Simulation summary

[r2SCAN+rVV10] BaAg5Se4 (Immm, #71): shear modulus of elasticity = 14.1 GPa, elastic modulus = 38.8 GPa, ν = 0.38, ρ = 6.80 g cm⁻³, B = 51.5 GPa, universal elastic anisotropy (A_U) = 0.96
[r2SCAN] MnPd7As2 (I4/mmm, #139): As quadrupolar coupling constant C_Q (absolute value) = 11.0 MHz, highest As NQR frequency = 5.52 MHz
[r2SCAN+rVV10] BaO (P63/mmc): n(Ba 5p) per atom summed over filled states = 6.0, centroid of the occupied Ba 5p PDOS (E_VBM = 0) = -10.96 eV, n(O 2p) per atom summed over filled states = 5.4, centroid of the occupied O 2p PDOS (E_VBM = 0) = -1.02 eV
[r2SCAN+rVV10] amorphous Si71Ca29 oxide (remark: a learned potential made the glass): mass density = 2.58 g cm⁻³
[PBEsol] Ta2Ru3CrN6 (C2/m, #12): average DOS within approximately ±0.4 eV of the Fermi level = 0.752 states/eV per atom
[HSE06] pyrochlore Tm2Ru2O7 (remark: 4f levels left out): calculated band gap E_g = 1.56 eV
[r2SCAN] titanium(III) nitride, under biaxial strain of -1% in the (111) plane (remark: without LO-TO splitting): ω_max(Γ) = 539 cm^-1
[r2SCAN] Y2FeNi (Amm2, #38): elastic stiffness constant C11 = 109 GPa, elastic stiffness constant C12 = 56.1 GPa, elastic stiffness constant C13 = 48.4 GPa, elastic stiffness constant C22 = 90.9 GPa, elastic stiffness constant C23 = 61.8 GPa, elastic stiffness constant C33 = 91.3 GPa
[LAK] CaSbO3 (R-3), +4.5% shear strain between [11-20] and [0001]: onset energy of strong light absorption (abs. coeff. 10/μm) = 2.801 eV, 589 nm reflectivity = 17.06 %, optical constant n at 589 nm = 2.407, absorption index k at 589 nm = 0.000, optical constant n at 193 nm = 2.015, absorption index k at 193 nm = 1.032
[r2SCAN] La2Au3Si (Pmm2): shear modulus of elasticity = 22.1 GPa, elastic modulus = 61.0 GPa, ν = 0.38, ρ = 10.4 g cm⁻³, B = 72.3 GPa, universal elastic anisotropy (A_U) = 1.7
[r2SCAN+U+rVV10] NaCo2(SO3)2(OH)·H2O (P-1): slope of E_g versus pressure = -16.6 meV/GPa, calculated bandgap volume deformation potential α_V = 0.77 eV, calculated dE_g^dir/d ln V = 1.26 eV, volume dependence of the magnetic moment, ∂ln m/∂ln V = 0.02, B = 46.6 GPa
[HSE06] Rb3Sr2SbO6 (C2/m, #12): calculated band gap E_g = 3.86 eV
[vdW-DF2] diopside (calcium magnesium disilicate): lattice parameter along the a axis = 9.944 Å, unit-cell edge length b = 9.056 Å, cell parameter along the c axis = 5.360 Å, angle β between lattice vectors a and c = 105.93 ° [lab value: a = 9.752, b = 8.926, c = 5.248 Å (powder XRD, on the paper's own axes)]
[r2SCAN] K2Au3 (Immm, #71): imaginary part of the interband dielectric function at 3 eV = 3.3, imaginary part of the interband dielectric function at 5 eV = 3.2
[r2SCAN] Lu2Cu2SrPbS6 (Amm2, #38), under uniaxial strain of -0.75% in the [100] direction: effective mass of electrons = 0.65 m_0
[r2SCAN] MgCd2O3 (Cmc21): formation energy per atom = -1.75 eV per atom
[r2SCAN] La8Zn2Ge (C2/m): elastic stiffness constant C46 = -1.9 GPa
[r2SCAN] CaBiO3 (Pnma): mean Bader charge on calcium atoms = 1.60 e, mean Bader charge on bismuth atoms = 2.08 e, mean Bader charge on oxygen atoms = -1.22 e
[r2SCAN] Sc2Au4Zn3 (C2/m, #12): average volume per atom = 17.5 Å3/atom
[r2SCAN with spin–orbit coupling] Ti2CoAl3 (P6_3/mmc, #194): spin contribution to the magnetization = 0.36 T
[r2SCAN] strontium hexafluoroarsenate (I-42d, #122): shortest As–F bond length = 1.70 Å, shortest Sr–F bond length = 2.47 Å
[HSE06] Na3V3O8 (C2/m, #12): magnitude of the largest V magnetic moment within atomic spheres = 1.52 μ_B
[r2SCAN] FeIr5Al4 (P4/mmm, #123): reflectance at 450 nm = 47 %, reflectance at 550 nm = 45 %, reflectance at 633 nm = 47 %, reflectance at 650 nm = 48 %
[r2SCAN+rVV10 with HSE06 band edges] Fd-3m Ge(100) on Fm-3m PbTe(100): band offset VBM(film) − VBM(substrate) = 0.802 eV, band offset CBM(film) − CBM(substrate) = 1.09 eV [lab value: the interface of Ge with PbTe: valence band offset 0.35 eV (Ge's edge is the higher, (100) face, amorphous Ge on PbTe(100), staggered gaps, photoemission)]
[r2SCAN+rVV10] C12H8BrCuN2 (P-1, #2): principal EFG component V_zz at the Cu site = -4.80 ×10²¹ V/m², Cu quadrupolar asymmetry parameter η_Q = 0.51, Cu quadrupolar coupling constant C_Q (absolute value) = 25.5 MHz, highest Cu NQR frequency = 13.3 MHz, principal EFG component V_zz at the Br site = -12.9 ×10²¹ V/m², Br quadrupolar asymmetry parameter η_Q = 0.93
[r2SCAN] Ca2La2MgTi3O12 (P1): static dielectric constant ε_0 = 113.0 [lab value: La0.5Ca0.5Mg0.25Ti0.75O3 (alloy): static permittivity 43 (ceramic, at 5.5 GHz)]
[r2SCAN] BaPdSc2O6 (P312, #149): formation energy per atom = -2.63 eV per atom
[PBEsol] KB2BiO6 (R-3, #148), at the lattice parameters of KB2SbO6: min. optical phonon freq. at Γ (imag. as negative) = 111.9 cm^-1, mean clamped-ion dielectric constant = 3.812, directionally averaged long-wavelength refractive index = 1.952, n_e − n_o = -0.429
[r2SCAN+rVV10] Ba3Pt (Cmcm, #63): reflection dip wavelength λ_dip = 430 nm, reflectivity at the dip = 28 %
[r2SCAN] CaIrO4(001) surface (P2_1, #4), Ca termination above 2 O: mean in-plane tensile surface stress = -0.4 N/m
[r2SCAN] AgZn7 (Fm-3m, #225): imaginary part of the interband dielectric function at 0.5 eV = 68, imaginary part of the interband dielectric function at 0.75 eV = 75, imaginary part of the interband dielectric function at 1 eV = 60, imaginary part of the interband dielectric function at 1.25 eV = 39, imaginary part of the interband dielectric function at 1.5 eV = 24, imaginary part of the interband dielectric function at 2 eV = 11
[r2SCAN] Sr2ZrIr4Ge3 (P-4m2): imaginary part of the interband dielectric function at 0.5 eV = 36, imaginary part of the interband dielectric function at 0.75 eV = 23, imaginary part of the interband dielectric function at 1 eV = 19, imaginary part of the interband dielectric function at 1.25 eV = 21, imaginary part of the interband dielectric function at 1.5 eV = 21, imaginary part of the interband dielectric function at 2 eV = 14